We ran DFT-r2SCAN on KMn2SbSe (I4mm) and found that its formation energy per atom is -0.77 eV per atom.
We ran DFT-r2SCAN on LaScSi2H2 (Amm2, #38) and found that its mass per unit volume is 4.33 g/cm^3, its energy relative to competing phases is 65 meV atom⁻¹, its E_coh per atom is 4.34 eV per atom and its DOS(E_F) is 0.15 per eV per atom.
When Cs2Te2 (cesium telluride) (Pbam, #55) is calculated with r2SCAN+rVV10, the cell volume per atom is 43.8 Å³/atom.
We ran DFT-PBEsol on rock salt SrSe (Fm-3m, #225) (-2.4% isotropic strain within the (001) plane) and found that its min. optical phonon freq. at Γ (imag. as negative) is 124.8 cm⁻¹, its isotropic average of the lattice thermal conductivity tensor at 300 K is 18.88 W/(m K), its 300 K lattice thermal conductivity (LTC) transverse to the c axis is 21.46 W/(m K), its phonon thermal conductivity along the c-axis at 300 K is 13.72 W/(m K) and its average κ_L at 300 K (isotopically pure) is 20.11 W/(m K).
We ran r2SCAN+rVV10 on ordered K0.5Na0.5AsH2 (C2, #5) and found that its formation energy per atom is -0.25 eV per atom.
When Rb2PtTe (rubidium platinum telluride) (Cmcm, #63) is calculated with DFT-r2SCAN, the mass per unit volume is 5.53 g/cm^3, the energy relative to competing phases is 157 meV atom⁻¹ and the E_coh per atom is 3.11 eV per atom.
We ran DFT-r2SCAN on NaCaSbTe3 (R3c) and found that its cell volume per atom is 32.9 Å³/atom.
We ran DFT-r2SCAN on intermetallic Zr5TiNi3 (Fmmm, #69) and found that its formation energy per atom is -0.28 eV per atom.
We ran r2SCAN+rVV10 on AgBiSnSe3 (silver bismuth tin selenide) (C2/m, #12) and found that its cell volume per atom is 25.3 Å³/atom.
We ran bond-order (force field) on zinc blende GaAs (F-43m, #216) (-1.5% isotropic strain within the (111) plane) and found that its strain energy E_s is 5.070 meV atom⁻¹ and its average in-plane normal stress (+ tensile, − compressive) is -2.421 GPa.
In experiments on CoAl (Pm-3m), a = 2.86 Å and the density is 6.07 g/cm³ (pycnometric). When CsCl-type CoAl is calculated with DFT-PBEsol, the lattice constant a is 2.823 angstrom, the mass per unit volume is 6.343 g/cm^3, the mean nearest-neighbour distance is 2.445 angstrom and the mean Co–neighbor distance (8 nearest neighbors) is 2.445 angstrom.
When Bi2CoAlO6 (bismuth cobalt aluminum oxide) (R3, #146) is calculated with r2SCAN+U, the bulk modulus K is 150 GPa.